| Formula | Symmetry | Case | Method | Remark | Result | lab value |
|---|---|---|---|---|---|---|
| intermetallic HfRhAu2 | Pmmn | - | r2SCAN meta-GGA | - | density of states at the Fermi level 0.46 per eV per atom | - |
| TiN(001) on LiF(001) (rock salt structure) | - | - | r2SCAN+rVV10 with HSE06 band edges | - | electron Schottky barrier 4.40 eV | - |
| Mn2Fe5OF2 | P2/m | - | r2SCAN meta-GGA | - | formation energy from the elements -0.95 eV/atom | - |
| orthorhombic dimanganese boride | Fddd | - | r2SCAN meta-GGA | - | volume 9.2 Å³ per atom | Mn2B (I4/mcm): volume = 9.29 Å³/atom (diffraction) |
| La3Rh2In3Ge (lanthanum rhodium indium germanide) | P-62m | - | r2SCAN meta-GGA | - | volume 24.2 Å³ per atom | - |
| BaBi2Al4O12 | I4/m | at 600 K | r2SCAN meta-GGA | - | lattice thermal conductivity κ_L in the a direction 2.3 W/(m K); lattice thermal conductivity along [010] 2.3 W/(m K); lattice thermal conductivity along the c axis 3.1 W/(m K) | - |
| CsCl-type RhGa | - | - | r2SCAN meta-GGA | - | shear elastic modulus 77 GPa; Young's modulus 206 GPa | - |
| Cd4Ni3O10 | P21/c | - | r2SCAN meta-GGA | - | net magnetization 0.00 Bohr magnetons per atom | - |
| InAl2PAs2 | I-4m2 | P = 1 GPa | HSE06 hybrid DFT | - | calculated minimum vertical band gap 2.073 eV | - |
| Mg4MnN4 (magnesium manganese nitride) | P-1 | - | r2SCAN meta-GGA | - | ΔE_hull 126 meV per atom; cohesive energy (E_coh) 4.01 eV/atom; theoretical density 3.37 g/cm3 | - |
| BeB10C4 | C2 | (31-1) surface | r2SCAN meta-GGA | may be polar | γ_surf 2.33 J m-2 | - |
| BiSb3Te6 | R3m | - | r2SCAN+rVV10 | - | shear elastic modulus 20 GPa; Young's modulus 49 GPa | BiSb3Te6 (alloy, R-3m): shear modulus = 20 GPa (ultrasonic pulse-echo); Bi0.5Sb1.5Te3 (alloy, R-3m): Young's modulus = 44 GPa (polycrystal, zone melted, normal to growth direction, PEM) |
| indium monobismuthide (InBi) | P4/nmm | ε_biax = +4.5% in the (100) plane | PBEsol+D3(BJ) | - | calculated band gap 0.00 eV | - |
| Ag9GaS6 (silver gallium sulfide) | P1 | conduction electrons | r2SCAN with spin–orbit coupling | The undoped crystal's own electrons and holes change the coefficient by 10 μV/K or more up to 10¹⁸ per cm³ at 600 K and up to 10¹⁹ at 900 K, and the second set's often at heavier doping and lower temperature too. Those values hang on the gap, and on giving electrons and holes the same relaxation time. r2SCAN usually makes a gap too narrow. HSE06 gives these bands a gap of 0.89 eV | thermoelectric power (TEP) at 600 K with doping of 1e+18 per cubic centimetre -264 μV/K; thermoelectric power (TEP) at 600 K with doping of 1e+19 per cubic centimetre -149 μV/K; thermoelectric power (TEP) at 600 K with doping of 1e+20 per cubic centimetre -53 μV/K | - |
| RhS2O6F2 | P-1 | - | r2SCAN+rVV10 | - | per-atom electron population of the occupied F(2p) states 5.1; centroid of the occupied F 2p PDOS (E_VBM = 0) -6.80 eV | - |
| Y2IrPtSi4 | Amm2 | (001) surface, ending in half a plane of Y over Pt and, on the other side, ending in half a plane of Y over Si | r2SCAN meta-GGA | - | surface energy γ̄ (mean of top and bottom surfaces) 1.74 J m-2; average of the principal surface stresses (mean of both faces, tension positive) 1.5 N/m | - |